DFT results

Compound & Space group & System & Functional & Remark & Result & measured \\
\hline
rhombohedral YNaSe2 & R-3m, no. 166 & - & r²SCAN+rVV10 & - & mass per unit volume 4.45 g/cm³; E_coh per atom 4.71 eV per atom & - \\
KAgCrO4 & Cmcm & - & HSE06 & - & calculated smallest direct band-gap energy Eg,dir 2.68 eV & - \\
B11 AgTi & P4/nmm, no. 129 & - & PET-OMAD-S (machine-learned potential) & without LO-TO splitting & highest optical phonon frequency at Γ 287 cm^-1 & - \\
HgZnSeSO8 & Pm & - & PW91 & doubtful: the cell and its end members may not have kept one structure & alloy formation enthalpy from the Pm parent compounds HgZnSe2O8 and HgZnS2O8 -5.561 meV atom⁻¹ & - \\
orthorhombic HfAc2Te5 & Pnma, no. 62 & - & r2SCAN & - & formation energy from the elements -1.56 eV per atom & - \\
hexagonal Al3Ti5N & P63/mcm, no. 193 & - & r2SCAN & - & mean atomic volume 15.0 Å³ per atom & - \\
trigonal HgCd3S3Se & P3m1, no. 156 & - & PBE & - & calculated band-gap energy 0.27 eV & - \\
triclinic Fe2BaP2O8 & P-1, no. 2 & [010] axis strained uniaxially by +0.8% & r2SCAN & doubtful: the cell's symmetry or starting geometry may have kept it from a lower structure & calculated band-gap energy 0.35 eV & unstrained Fe2BaP2O8 (R-3): optical gap 1.5 eV (optical spectroscopy) \\